First-principles data

1. vacancy-ordered double perovskite cesium palladium(IV) bromide [Fm-3m]: HSE06 hybrid DFT calculated band gap Eg 1.51 eV [measured: band gap = 1.6 eV (vacancy-ordered perovskite, direct)]
2. CsNb2O4 [Pmm2]: DFT (PBEsol) calculated band gap Eg 0.00 eV
3. Fe3Cl8 [P-3]: r2SCAN+U+rVV10 calculated band gap Eg 1.71 eV
4. AlGa3P2As2 [Pm]: AM05 calculated band gap Eg 1.18 eV
5. KLaTe2 [R-3m]: HSE06 hybrid DFT calculated band gap Eg 2.21 eV
6. Sc3Ni3SbAs2 [P-62m]: DFT (PBE) calculated band gap Eg 0.00 eV
7. NaClO4 [F-43m]: HSE06 hybrid DFT calculated band gap Eg 7.18 eV
8. CsLiF2 [I-42d]: HSE06 hybrid DFT calculated band gap Eg 8.74 eV
9. Na2LuInO4 [C2/m]: r2SCAN+rVV10 calculated band gap Eg 2.98 eV
10. Li3Ti4O9 [C2/m]: HSE06 hybrid DFT calculated band gap Eg 0.00 eV
11. YScIn2N4 [P4mm]: HSEsol calculated band gap Eg 1.57 eV
12. Mg4Mn2As2Te3 [R-3m]: r2SCAN+rVV10 calculated band gap Eg 1.24 eV
13. InAlN2 [R3m], +1.6% uniaxial deformation along [0001]: PBE0 calculated band gap Eg 2.03 eV [measured: Al0.5In0.5N (alloy, wurtzite, P63mc): optical gap = 2.56 eV (film, sputtered on sapphire, degenerate n-type 10^20-10^21 cm-3, Burstein-Moss shifted)]
14. NaPa3O8 [Pm-3m]: r2SCAN+rVV10 calculated band gap Eg 2.78 eV
15. lanthanum scandium oxide [P-6m2]: HSEsol calculated band gap Eg 2.84 eV [measured: LaScO3 (Pnma): band gap = 6.0 eV (onset of optical conductivity)]
16. K2P3 [Fmmm]: HSE06 hybrid DFT calculated band gap Eg 1.30 eV
17. K4MnPd3F12 [P-1]: HSE06 hybrid DFT calculated band gap Eg 2.73 eV
18. wurtzite GaN [P63mc], -3% uniaxial strain along [0001], other dimensions held: GW (G₀W₀@PBE) calculated band gap Eg 3.31 eV [measured: unstrained GaN (P63mc): band gap = 3.39 eV (bulk)]
19. Pt4Se3Br2 [C2/c]: HSE06 hybrid DFT calculated band gap Eg 1.46 eV
20. thallium bismuth diselenide [C2/m]: rev-vdW-DF2 (remark: doubtful: the gap is so narrow that the bands may be crossed or inverted) calculated band gap Eg 0.12 eV
21. TiNb2ON4 [Cmcm]: HSE06 hybrid DFT calculated band gap Eg 2.10 eV
22. CoMn [R-3m]: WC calculated band gap Eg 0.00 eV
23. LaY2GaO6 [Cmc2_1]: r2SCANh calculated band gap Eg 5.32 eV
24. Rb2AgPS4 [P-1]: HSE06 hybrid DFT calculated band gap Eg 3.45 eV [measured: band gap = 2.6 eV (298 K, diffuse reflectance)]